Simulation summary

* tetragonal BaZrO2 [P4/mmm, #123]: r2SCAN meta-GGA atomic volume 18 Å3/atom
* orthorhombic Ba2BiFeS5 [Pnma, #62]: r2SCAN+rVV10 atomic volume 26 Å3/atom; vs lab value: volume = 26.52 Å³/atom (293 K, diffraction)
* Ta3NbN4O4 [P1]: MACE-MPA-0 (machine-learned potential) atomic volume 11 Å3/atom
* tetragonal Na2AlF5 [P4/mmm, #123]: PET-MAD-S 1.6+D3(BJ) (machine-learned potential) atomic volume 13 Å3/atom
* tetragonal ordered Ga0.5Al0.5P [P-4m2, #115], +1% biaxial strain in the (001) plane: TPSS atomic volume 21 Å3/atom
* monoclinic La3IrPt2 [C2/m, #12]: r2SCAN meta-GGA atomic volume 26 Å3/atom
* monoclinic Zn2FeScO5 [Pm, #6]: r2SCAN+U atomic volume 12 Å3/atom
* Y4PAsBiSb [P2/m]: HSE06 hybrid DFT atomic volume 27 Å3/atom
* tetragonal LiAgCu2Br4 [I-42m, #121]: r2SCAN+rVV10 atomic volume 24 Å3/atom
* Ta4CO [P-3m1]: r2SCAN meta-GGA atomic volume 14 Å3/atom
* EuAuSb [P63/mmc]: DFT (PBEsol) atomic volume 25 Å3/atom; vs lab value: volume = 26.70 Å³/atom (diffraction)
* BeP2 [C2/c]: r2SCAN meta-GGA atomic volume 16 Å3/atom